Within r2SCAN meta-GGA, Na4B2O5 (No. 15) is found to have a bulk elastic modulus of 58 GPa.
MgNiRhAl (F-43m) was studied in r2SCAN meta-GGA, where its bulk elastic modulus equals 154 GPa.
BaPdPtSb2 (No. 139) was studied in r²SCAN+rVV10, where its bulk elastic modulus equals 89 GPa.
Experimentally, SrTe (Fm-3m) has a bulk modulus of 40 GPa (powder, high-pressure X-ray diffraction). Within AM05, rocksalt SrTe (No. 225) is found to have a bulk elastic modulus of 34 GPa.